Computed values

Compound; Space group; Case; Functional; Computed band gap [eV]; lab value
gallium aluminum phosphide GaAl2P3; Imm2; +1% uniaxial strain along [100]; B3LYP; 2.87; -
TaAu3Se2Te2; Cmm2; on the lattice of Ag3TaSe2Te2; HSE06; 1.28; -
MnSbS2Br; C2/m; -; PBEsol; 0.25; -
titanium oxide Ti13O22; P-1; -; HSE06; 1.43; -
SnBe2SiP4; I-4; -; HSE06; 1.63; -
Yb2FeH6; Fm-3m; -; HSE06; 1.91; -
Cs2SnTeS2; C2/m; -; HSE06; 2.52; -
C9H16CuN2O7; P-1; -; HSE06; 4.26; -
GeSiO4; I-4; on the lattice of SnSiO4; rSCAN; 4.98; -
AlZnMgCuS4; I-4; -; HSE06; 3.33; -
intermetallic SrPt4Ag; F-43m; on the lattice of CaPt4Ag; optB88-vdW; 0.00; -
MoTa2Ge2Si4; C2; (001) surface, 19.8 Å film; r2SCAN+SOC; 0.00; -
Ba2HCl2F; P4/nmm; -; HSE06; 4.87; -
CdP2; Pna21; -; GW (G0W0@r2SCAN); 2.16; CdP2 (phase not stated): band gap 2.02 eV
NbPOCl8; Pnma; -; HSE06; 3.61; -
dizirconium silicide; P-62m; (10-10) surface, 12.7 Å film; PBEsol; 0.00; bulk Zr2Si (tetragonal, I4/mcm): band gap 0 eV (metallic, no gap)
yttrium aluminum selenide Y3AlSe2; Immm; -; HSE06; 0.00; -
VSn2; -; (0001) film, about 7 Å thick, with Pb for the outermost Sn; LDA; 0.00; -
arsenic monosulfide; C2/m; -; HSE06; 0.90; AsS (P21/c): band gap 2.4 eV (single crystal, photoconductivity threshold)
intermetallic Ta2Nb3; Fmmm; -; r2SCAN+SOC; 0.00; -
rhodium gold germanide Rh2AuGe; P4/mmm; -; r²SCAN; 0.00; -
calcium magnesium orthosilicate olivine; -; -; MS2; 5.13; -
rubidium calcium chloride; I4/mcm; -; HSE06; 6.74; -
hafnium nitride; P63/mmc; -1.5% uniaxial strain along [0001]; HSE06; 0.00; unstrained HfN (Fm-3m): band gap 0 eV (a metal, no gap)
lead cadmium sulfide Pb6CdS7; I4/mmm; +1% biaxial strain in the (001) plane; HSE06; 1.28; -
ZnHgSeTe; Pmn21; (100) surface, 8.5 Å film; r2SCAN+SOC; 1.38; -
titanium tungsten niobium oxide TiW2NbO8; Cmm2; (010) surface, 10.3 Å film; HSE06; 0.00; -
HfTiCN; C2/m; -; HISS; 0.00; -
potassium chromium hafnium sulfide KCrHfS4; P2/m; -; HSE06; 2.20; -
strontium lanthanum silver telluride SrLaAgTe3; Pnma; -; HSE06; 1.61; -
MoN; P63/mmc; +1% uniaxial strain along [0001]; LDA (VWN); 0.00; unstrained MoN (phase not stated): band gap 0 eV (a metal, no gap)
Nb3Cr; Immm; -; HSE06; 0.00; -